r²SCAN gives CuAlGeS4 [I-4] a static εr of 8.
r²SCAN gives BaGa2SiS6 [P1] a static εr of 12.
r²SCAN gives ordered Rb0.25K0.5Na0.25Br [P2/m] a static εr of 7.
r2SCAN+U and HSE06 predicts that ordered Hf0.5Ti0.5F3 [R-3m] has a static εr of 5.
r2SCAN+U and HSE06 gives K3CrO4 [Fmm2] a static εr of 8.
Experiment gives Bi12TiO20 (I23) a static permittivity of 46. r²SCAN gives sillenite-type Bi12TiO20 a static εr of 42.
r2SCAN and HSE06 gives BaCuInF7 [C2/c] a static εr of 9.
r2SCAN+U and HSE06 predicts that InGeWO6 [P4_2nm] has a static εr of 22.
r2SCAN+U and HSE06 predicts that W(PO4)F [C2/c] has a static εr of 7.
r²SCAN predicts that KHI2 [I4/mcm] (+1.5% (001) biaxial strain) has a static εr of 11.
r2SCAN+rVV10 and HSE06 gives EuAl2Se4 [Cccm] a static εr of 9.
r2SCAN and HSE06 gives Gd3CuO6 [P-1] a static εr of 18.
r2SCAN and r2SCAN+rVV10 predicts that BaGaAlS4 [P4/nbm] has a static εr of 8.
r2SCAN+U and HSE06 gives NiMnF6 [R-3] a static εr of 6.
r2SCAN+U and HSE06 gives Ruddlesden-Popper La2CoO4 [I4/mmm] a static εr of 53.
r2SCAN+U predicts that CoIn(BO3)2 [R-3] has a static εr of 9.
r²SCAN gives K4IBrCl2F4 [Amm2] a static εr of 7.
r²SCAN gives orthorhombic perovskite CaHfS3 a static εr of 34.
r²SCAN gives Bi4O3(BO3)2 [P21/c] a static εr of 48.
r²SCAN predicts that RbBrO4 [Pnma] has a static εr of 6.
r2SCAN and PBEsol+U gives Cu2MnGeS4 [Pmn2_1] a static εr of 10.
r2SCAN and r2SCAN+rVV10 gives Ba2Sr2As2O [I4/mmm] a static εr of 26.
r2SCAN+D4 gives KAgF6 [R-3m] a static εr of 5.
r²SCAN gives SrLu2O4 [Pnma] a static εr of 17.
r2SCAN+U and HSE06 predicts that AgFeF4 [Cmcm] has a static εr of 9.
r²SCAN predicts that huntite-type YGa3(BO3)4 has a static εr of 14.
r2SCAN+U and HSE06 gives Bi2CuFeO6 [R3] a static εr of 44.
B3LYP predicts that Li2AlBTe4 [I-4] has a static εr of 8.
r2SCAN and r2SCAN+rVV10 predicts that Ba3Sr3Bi2N2 [P63/mmc] has a static εr of 29.
r²SCAN gives RbZn4P3 [P4/mmm] a static εr of 21.
r2SCAN+U and HSE06 predicts that CrVO3 [R-3] has a static εr of 13.
r2SCAN+D3(BJ)-ATM gives ScCuS2 [P3m1] a static εr of 18.